Calculated properties

When SnP₄O₁₂ (C2/c, no. 15) is calculated with r²SCAN, the NN P–O separation is 1.47 angstrom and the NN Sn–O separation is 2.10 angstrom.

We ran r²SCAN on a pair made of a vacant Si site and a B-on-Si substitution in zinc-blende SiGe (F4̄3m, no. 216) (an ordered alloy) (remark: B_Si–v_Si can rearrange into a lower defect; B_Si(-1) can rearrange into a lower defect) and found that its Eb for (B_Si–Va_Si)× formed from B_Si′ + Va_Si• (positive means attraction) is 0.34 eV, its Eb for (B_Si–Va_Si)′ formed from B_Si′ + Va_Si× (positive means attraction) is 0.14 eV and its Eb for (B_Si–Va_Si)′′ formed from B_Si′ + Va_Si′ (positive means attraction) is -0.23 eV.

When NaSmSe2 (R-3m) is calculated with r2SCAN+rVV10, the ratio of bulk modulus to shear modulus is 1.52, the longitudinal acoustic velocity is 3.90 km/s, the shear-wave speed cs is 2.31 km/s, the average sound velocity is 2.56 km/s, the TD is 256 K and the theoretical minimum κL is 0.54 W/m-K.

When Cs₂TcF₆ (P3̄m1, no. 164) is calculated with r²SCAN, the mean onsite force constant of the cesium atoms is 35 N/m, the mean onsite force constant of the technetium atoms is 658 N/m and the mean onsite force constant of the fluorine atoms is 122 N/m.

When AgGaTeSe (Cc, no. 9) is calculated with r2SCAN+rVV10, the energy above the convex hull is 12 meV atom⁻¹, the E_coh per atom is 3.25 eV per atom, the density ρ is 5.86 g cm⁻³ and the formation enthalpy with spin-orbit coupling is -0.393 eV per atom.

We ran r2SCAN+rVV10 on ZrIr2In (Fm-3m) and found that its formation energy from the elements is -0.66 eV per atom.

When Zn₄In₃GaAs₄Te₄ (Cm, no. 8) is calculated with r2SCAN+rVV10, the density ρ is 5.64 g cm⁻³, the E_compound − E_competing phases is 17 meV atom⁻¹ and the E_coh per atom is 2.94 eV per atom.

As measured, Rb3Ta2AsS11 (Cc) has an optical gap of 2.21 eV (powder, electronic absorption spectroscopy). We ran r2SCANh on Rb₃Ta₂AsS₁₁ (Cc, no. 9) and found that its theoretical energy gap is 2.79 eV.

We ran HSE06 on BiAsTe₃ (P2₁/m, no. 11) and found that its theoretical energy gap is 0.87 eV.

When CsAgMnCl₄ (P2₁/m, no. 11) is calculated with r2SCAN+U+rVV10, the Neel temperature is 1.4 K, the molecular-field ordering temperature is 3.3 K, the Weiss constant θ is -5.8 K, the bandwidth of spin-wave excitations is 0.40 meV, the maximum magnon velocity is 0.27 km/s and the minimum magnon velocity v_min is 0.04 km/s.

When La₂CoGe (P2₁/m, no. 11) is calculated with r²SCAN, the imaginary part of the interband dielectric function at 0.5 eV is 26, the imaginary part of the interband dielectric function at 0.75 eV is 30, the imaginary part of the interband dielectric function at 1 eV is 24, the imaginary part of the interband dielectric function at 1.25 eV is 24, the imaginary part of the interband dielectric function at 1.5 eV is 23 and the imaginary part of the interband dielectric function at 2 eV is 17.

We ran r2SCAN+rVV10 on La₆Bi₂ON (Fm3̄m, no. 225) and found that its electric field gradient (EFG) Vzz at nitrogen nuclei is 0.00 ×10²¹ V/m².

In experiments on unstrained SrCl2 (Fm-3m), the volume is 28.23 Å³/atom (diffraction). We ran PBEsol on fluorite-type SrCl₂ (Fm3̄m, no. 225) (-4.5% biaxial strain in the (001) plane) and found that its V/N is 25.9 Å³ per atom.

When SrIn₂SnO₆ (R3, no. 146) is calculated with r²SCAN, the me* in the ab plane is 0.25 m_0 and the electron effective mass along the c axis is 0.27 m_0.

We ran HSE06 on CsMgAgSe₂ (Cmme, no. 67) (on the lattice of CsMgAgS2) and found that its theoretical lowest direct bandgap is 3.053 eV.

We ran r2SCAN+rVV10 and r2SCAN on BaLa2Ge2S8 (Cc) (remark: signs depend on the cell's orientation) and found that its e11 coefficient is 0.07 C/m2, its e12 coefficient is -0.04 C/m2, its e13 coefficient is -0.01 C/m2, its e15 coefficient is -0.13 C/m2, its e24 coefficient is 0.15 C/m2 and its e26 coefficient is 0.08 C/m2.

We ran r2SCAN, against HSE06's band edges on interstitial F in NiAs-type BaO (P63/mmc) and found that its defect donor level below the conduction band edge is 2.47 eV, its depth of the defect's deepest level from the nearer band edge is 1.33 eV and its acceptor ionisation energy (EA − EV) is 1.33 eV.

When InB₂N₃ (P3m1, no. 156) is calculated with LDA, the V/N is 8.5 Å³ per atom.

When CaAl₃ (Pmmn, no. 59) is calculated with r²SCAN, the imaginary part of the interband dielectric function at 0.5 eV is 47, the imaginary part of the interband dielectric function at 0.75 eV is 29, the imaginary part of the interband dielectric function at 1 eV is 38, the imaginary part of the interband dielectric function at 1.25 eV is 44, the imaginary part of the interband dielectric function at 1.5 eV is 36 and the imaginary part of the interband dielectric function at 2 eV is 28.

When Nb₂RuB₂ (Immm, no. 71) is calculated with r²SCAN, the absolute value of the nuclear quadrupole coupling constant of ruthenium is 123 MHz, the frequency of the uppermost Ru NQR line is 37.0 MHz, the electric field gradient (EFG) Vzz at boron nuclei is -0.22 ×10²¹ V/m², the asymmetry parameter of the electric field gradient at B is 0.29, the absolute value of the nuclear quadrupole coupling constant of boron is 0.212 MHz and the frequency of the uppermost B NQR line is 0.108 MHz.

When In₂Ga₂SSe₃ (Pm, no. 6) (-1.2% biaxial strain in the (001) plane) is calculated with vdW-DF-C09, the me* is 0.15 m_0.

When HfCu₃Zn (P2₁/m, no. 11) is calculated with r²SCAN, the ρλ along the worst axis is 26.7 ×10⁻¹⁶ Ω m².

Experiment gives AgCNS (Pnnm) a volume of 20.16 Å³/atom (diffraction). When orthorhombic AgCNS is calculated with PBEsol, the V/N is 19.8 Å³ per atom.

We ran optB88-vdW on CdZn2SeTe2 (C222) and found that its DOS near EF (about ±0.4 eV) is 0.054 states/eV per atom.

When Ca₅As₄ (Cmce, no. 64) is calculated with HSE06 + SOC, the Seebeck coefficient at zero doping and 600 K with 1/τ(E) ∝ DOS(E) is 577 μV/K and the Seebeck coefficient at zero doping and 900 K with 1/τ(E) ∝ DOS(E) is 333 μV/K.

When Ca₆Mg₅Sn (Cmmm, no. 65) is calculated with r²SCAN, the imaginary part of the interband dielectric function at 3 eV is 6.9 and the imaginary part of the interband dielectric function at 5 eV is 2.4.

We ran r²SCAN on Y4Ni2In5 (P2/m) and found that its plasma frequency ωp is 3.91 eV, its rms band velocity at the Fermi level is 4.74 ×10⁵ m/s, its ρ·λ is 16.7 ×10⁻¹⁶ Ω m², its minimum plasma energy ħω_p is 2.90 eV, its plasma frequency along the direction where it is highest is 5.33 eV and its ρλ along the most favorable axis is 9.39 ×10⁻¹⁶ Ω m².

When SrMgGe₂O₆ (C2/c, no. 15) is calculated with r²SCAN, the one-dimensional rms displacement of Sr atoms at 298 K is 0.082 angstrom, the one-dimensional rms displacement of Mg atoms at 298 K is 0.076 angstrom, the one-dimensional rms displacement of Ge atoms at 298 K is 0.066 angstrom and the one-dimensional rms displacement of O atoms at 298 K is 0.085 angstrom.

When an isolated Mn solute atom in ZrTe (P6̄m2, no. 187) is calculated with r²SCAN (remark: it replaces Zr), the heat of solution ΔH_sol at the solubility limit is 1.29 eV, the ΔV on adding the solute is 0.5 Å³ per solute atom and the solute magnetic moment is 4.2 μB.

We ran r2SCAN+rVV10 on InGa₃Se₄ (P6₃mc, no. 186) (at 300 K) and found that its median velocity of phonons carrying heat along the best-conducting direction is 1.5 km/s and its median lifetime of heat-carrying phonons along the direction of highest thermal conductivity is 36 ps.

When SrAgSb₂ (P4/nmm, no. 129) is calculated with r2SCAN+rVV10, the V/N is 27.6 Å³ per atom.

We ran r²SCAN on Ba₄PtTi₂O₁₀ (Cmce, no. 64) and found that its energy above the convex hull is 0.0 meV atom⁻¹, its E_coh per atom is 5.93 eV per atom, its density ρ is 6.52 g cm⁻³ and its formation enthalpy with spin-orbit coupling is -2.900 eV per atom.